With MACE-MPA-0 (machine-learned potential), we obtain for monoclinic CoGe3Pd3Si (space group Pm) a modulus of rigidity (Hill average) of 49.88 GPa and a Hill-averaged Young's modulus of 132.7 GPa.
Calculations on beta-ClCs with DFT (PBEsol) yield a modulus of rigidity (Hill average) of 6.71 GPa, a Hill-averaged Young's modulus of 17.49 GPa, an elastic modulus C11 of 34.37 GPa, an elastic modulus C12 of 5.06 GPa and an elastic modulus C44 of 3.73 GPa. Experimentally, ClCs (Pm-3m) has a shear modulus of 10.1 GPa. Experimentally, ClCs (cubic, Pm-3m) has a Young's modulus of 25 GPa (293 K, polycrystal average from single-crystal data).
Calculations on rhombohedral AlAs2B (space group R3m) with DFT (PBEsol) yield a modulus of rigidity (Hill average) of 59.87 GPa, a Hill-averaged Young's modulus of 147.2 GPa, an elastic modulus C11 of 166.6 GPa, an elastic modulus C12 of 42.56 GPa and an elastic modulus C13 of 44.18 GPa.
With PET-OMat-S+D3(BJ) (machine-learned potential), we obtain for β-MgCl2 (space group P-3m1) a modulus of rigidity (Hill average) of 15.39 GPa, a Hill-averaged Young's modulus of 38.17 GPa, an energy relative to the R-3m phase of -0.02 meV per atom and a ν_VRH of 0.240.
Calculations on tetragonal AgRu2Ti (space group I-4m2) with PET-OMat-S (machine-learned potential) yield a modulus of rigidity (Hill average) of 62.29 GPa, a Hill-averaged Young's modulus of 169.0 GPa, an elastic modulus C11 of 231.0 GPa, an elastic modulus C12 of 196.7 GPa, an elastic modulus C13 of 160.0 GPa and an elastic modulus C33 of 272.1 GPa.
With PET-OMAD-S (machine-learned potential), we obtain for AuCu3-type In3Y a modulus of rigidity (Hill average) of 29.70 GPa, a Hill-averaged Young's modulus of 76.46 GPa, an elastic modulus C11 of 92.62 GPa, an elastic modulus C12 of 43.48 GPa, an elastic modulus C44 of 33.72 GPa and a ν_VRH of 0.287.
With WC, we obtain for KNa3O2 (space group Pn-3m) a modulus of rigidity (Hill average) of 16.37 GPa, a Hill-averaged Young's modulus of 43.51 GPa, a frequency of the highest optical mode at Γ in the computed cell of 411.8 cm⁻¹, a mixing enthalpy with respect to Fm-3m Na2O and Fm-3m K2O of 63.24 meV per atom, a ν_VRH of 0.329 and an aggregate compressional wave velocity VP of 5.214 km/s.
Calculations on cubic ordered RbI0.75Cl0.25 (space group Pm-3m) with DFT (PBEsol) yield a modulus of rigidity (Hill average) of 5.77 GPa, a Hill-averaged Young's modulus of 14.87 GPa, a frequency of the highest optical mode at Γ in the computed cell of 90.78 cm⁻¹, a mixing enthalpy with respect to Fm-3m RbCl and Fm-3m RbI of 30.75 meV per atom, a ν_VRH of 0.289 and an aggregate compressional wave velocity VP of 2.381 km/s.
Calculations on rock-salt PbSe (space group Fm-3m) (at 2 GPa) with DFT (PBE) yield a modulus of rigidity (Hill average) of 29.66 GPa, a Hill-averaged Young's modulus of 75.55 GPa, an elastic modulus C11 of 139.1 GPa, an elastic modulus C12 of 13.97 GPa and an elastic modulus C44 of 17.06 GPa. Experimentally, PbSe (Fm-3m) at ambient pressure has a shear modulus of 26.2 GPa (isotropic average of measured elastic constants) and a Young's modulus of 65.2 GPa (300 K, ultrasonic pulse-echo). Experimentally, PbSe (cubic, Fm-3m) at ambient pressure has a C11 of 117.8 GPa (single crystal, 298 K). Experimentally, PbSe (rock salt, Fm-3m) at ambient pressure has a C12 of 19.7 GPa (77.4 K) and a C44 of 15.9 GPa (298 K).
Calculations on tetragonal AlCuTi (space group I4mm) with PET-OMAD-S (machine-learned potential) yield a modulus of rigidity (Hill average) of 58.76 GPa, a Hill-averaged Young's modulus of 151.4 GPa, a ν_VRH of 0.288, an aggregate compressional wave velocity VP of 6.028 km/s, an isotropic aggregate VS of 3.287 km/s and an elastic-constant Debye temperature TD of 451.9 K.
With PET-OMAD-S (machine-learned potential), we obtain for tetragonal GeHf2S2Si (space group P-4m2) a modulus of rigidity (Hill average) of 80.44 GPa, a Hill-averaged Young's modulus of 201.1 GPa, a frequency of the highest optical mode at Γ in the computed cell of 354.0 cm⁻¹, a mixing enthalpy with respect to P4/nmm HfSiS and P4/nmm HfGeS of 4.671 meV per atom, a ν_VRH of 0.250 and an aggregate compressional wave velocity VP of 5.261 km/s.
Calculations on hexagonal delafossite CuO2Sc with PET-OMAD-S (machine-learned potential) yield a modulus of rigidity (Hill average) of 31.10 GPa, a Hill-averaged Young's modulus of 87.00 GPa, an elastic modulus C11 of 202.3 GPa, an elastic modulus C12 of 77.59 GPa, an elastic modulus C13 of 103.1 GPa and an elastic modulus C33 of 378.5 GPa.